Measurements on Cs2AgInCl6 (Fm-3m) find a volume of 28.68 Å³/atom (213 K, diffraction). When cesium silver indium chloride double perovskite [Fm3̄m] is calculated with LDA, the volume is 26 Å³/atom.